silver tetraiodomercurate in P2_1
functional: r2SCAN
calculated band gap: 1.36 eV
expt.: Ag2HgI4 (I-4): band gap 2.45 eV (nanostructure, diffuse reflectance)

AuCuK4P2 in C2/m, temperature: 300
functional: Boltzmann equation in PET-MAD, on a structure that the potential relaxed and DFT didn't
share of the lattice thermal conductivity that is tunnelling between modes at 300 K by the Boltzmann equation in a learned potential: 15 %
share of the heat-carrying phonons' scattering that is by four-phonon collisions at 300 K by the Boltzmann equation in a learned potential: 17 %
free path beyond which half of the heat is carried at 300 K by the Boltzmann equation in a learned potential: 6.7 nm

HfSnSe4 in C2/m, sheet, 1 layer
functional: PET-MAD-S 1.6+D3(BJ) (machine-learned potential)
cleavage energy: 0.31 J/m2

CoO6SeSr2 in Fm-3m
functional: HSE06
calculated least direct gap: 2.51 eV

Rh3Sm7 in P6_3mc
functional: r2SCAN
energy of formation: -0.58 eV/atom

hafnium oxide in Pca2_1
functional: HSE06
net moment: 0.00 μB/atom

CaF6HgPb in P3m1
functional: r2SCAN
energy of formation: -2.79 eV/atom

rock-salt YS in Fm-3m
functional: PBE
volume: 21.1 Å³/atom
expt.: volume 20.65 Å³/atom (diffraction)

BiLiTl3 in I4mm
functional: r2SCAN+rVV10
volume: 26.6 Å³/atom

B2 ruthenium aluminide, biaxially strained by +2.4% in the (001) plane
functional: r2SCAN
lowest optical phonon at the zone centre (negative if imaginary): 300.7 cm⁻¹
resistivity from phonons at 300 K (in the basal plane): 7.723 μΩ cm
resistivity from phonons at 300 K (along c): 7.324 μΩ cm
electron-phonon coupling constant λ: 0.407
electrons' mean free path at 300 K: 8.184 nm
expt.: unstrained RuAl (Pm-3m): resistivity 14.3 μΩ cm (polycrystal, 300 K, van der Pauw)

CsF8LaPb2 in P-3m1
functional: HSE06
calculated least direct gap: 6.10 eV
density: 5.83 g/cm³
energy above competing phases: 40 meV/atom

GaRhTh in P-62m
functional: r2SCAN
net moment: 0.00 μB/atom